Computed values

r2SCAN run on EuIrSiN [P4/nmm] finished: mean atomic volume = 16.2 A^3/atom
r2SCAN+U run on Mo2O5 [C2/c] finished: mean atomic volume = 15.1 A^3/atom
PBEsol run on LiY2RuO6 [C2/m], at 5 GPa finished: mean atomic volume = 10.7 A^3/atom
r2SCAN+SOC run on TaNbZn [P4/nmm] finished: mean atomic volume = 17.0 A^3/atom
PBEsol run on KRhF6 [R-3], biaxial ε_∥ = -1%, (10-10) plane finished: mean atomic volume = 14.3 A^3/atom
r2SCAN+U run on La3Fe2O10 [C2/m] finished: mean atomic volume = 12.8 A^3/atom
AM05 run on beta1-Cu3Al, +1.5% uniaxial strain parallel to [111] finished: mean atomic volume = 12.1 A^3/atom
r2SCAN run on Sr3(BO3)2 [Pnnm] finished: mean atomic volume = 14.5 A^3/atom; vs measured: Sr3(BO3)2 (R-3c): volume 13.48 Å³/atom (diffraction)
PET-OMat-S (machine-learned potential) run on PdAu2In6 [C2/c] finished: mean atomic volume = 24.0 A^3/atom
r2SCAN+rVV10 run on Bi2SeS2 [R-3m] finished: mean atomic volume = 27.1 A^3/atom
PBEsol run on CdSiGeO5 [C2/c] finished: mean atomic volume = 10.6 A^3/atom
PBEsol run on ScSnTe [P4/nmm], biaxial ε_∥ = +0.5%, (001) plane finished: mean atomic volume = 24.4 A^3/atom
r2SCAN run on pyrite-type OsTe2 finished: mean atomic volume = 22.3 A^3/atom; vs measured: volume 21.81 Å³/atom (diffraction)
BLYP run on SiGe [R3], at 7.5 GPa finished: mean atomic volume = 19.5 A^3/atom
PET-MAD-S 1.6 (machine-learned potential) run on Mg2HfO4 [Pbam] finished: mean atomic volume = 11.3 A^3/atom
HSE06 run on B1 ZnO, -0.75% uniaxial strain parallel to [001] finished: mean atomic volume = 9.7 A^3/atom; vs measured: unstrained ZnO (P63mc): volume 11.90 Å³/atom (298 K, diffraction)